Simulation summary

Crystal; Space group; System; Theory; Result; expt.
intermetallic VNi; P4/mmm; -; DFT (r2SCAN); "lattice parameter along the a axis 2.498 Å; unit cell dimension c 3.710 Å; density 7.865 g cm⁻³; mean distance to the closest neighbouring atom 2.498 Å"; -
α-quartz-type GaAsO4; P3121; -; r2SCANh; "lattice parameter along the a axis 5.002 Å; unit cell dimension c 11.403 Å"; a = 4.997, c = 11.386 Å (experimental value quoted from Cambon et al.)
Ca2Ir4Ga3Al; P-4m2; Zn substituting for Ga (4-fold site), 1 in 12; DFT (r2SCAN); "lattice parameter along the a axis 4.195 Å; unit cell dimension c 10.27 Å; ⟨dNN⟩ (dopant site, 4-fold coordination) 2.510 Å; relative variation of the volume per atom -0.230 %"; -
Ta₅Nb₃C₂N₂; P3m1; Hf dopant on a Nb site (Hf_Nb) (site 1 of 3), 1 in 12; DFT (r2SCAN); "lattice parameter along the a axis 3.115 Å; unit cell dimension c 19.62 Å; ⟨dNN⟩ (dopant site, 3-fold coordination) 2.246 Å; relative variation of the volume per atom 0.383 %"; -